crystal & symmetry & method & result & experimental value \\
\hline
VNaO$_{3}$ & R3c, No. 161 & HSE06 hybrid DFT & calculated least direct gap 3.63 eV & VNaO3 (C2/c): band gap 3.1 eV (powder, 295 K, diffuse reflectance) \\
W$_{2}$CuK$_{3}$O$_{8}$ & P-1, No. 2 & HSE06 hybrid DFT & calculated least direct gap 4.03 eV & - \\
LuBaRbF$_{6}$ & P-6, No. 174 & HSE06 hybrid DFT & calculated least direct gap 8.76 eV & - \\
ZrFeBr$_{6}$ & C2/c, No. 15 & r2SCAN+U & calculated least direct gap 2.67 eV & - \\
molybdomenite (PbSeO$_{3}$) & - & HSE06 hybrid DFT & calculated least direct gap 4.06 eV; calculated band gap with spin-orbit coupling 3.76 eV; density 6.76 g/cm³; energy above competing phases 12 meV/atom & band gap 3.17 eV, density 7.08 g/cm³ (monoclinic, X-ray density) \\
AuBF$_{4}$ & Cmcm, No. 63 & HSE06 hybrid DFT & calculated least direct gap 2.44 eV & - \\
ULa$_{6}$O$_{12}$ & R-3, No. 148 & r2SCAN meta-GGA & calculated least direct gap 2.23 eV & - \\
PbLi$_{2}$TeO$_{6}$ & R3, No. 146 & HSE06 hybrid DFT & calculated least direct gap 2.64 eV & - \\
Cd$_{2}$Cs$_{3}$F$_{7}$ & P4/mmm, No. 123 & HSE06 hybrid DFT & calculated least direct gap 6.70 eV & - \\
AgMgSb & F-43m, No. 216 & HSE06 hybrid DFT & calculated least direct gap 0.92 eV & - \\
K$_{2}$MoO$_{6}$C & C2, No. 5 & HSE06 hybrid DFT & calculated least direct gap 6.15 eV & - \\
MgCaO$_{2}$ & R-3m, No. 166 & r2SCAN meta-GGA & calculated least direct gap 5.20 eV & - \\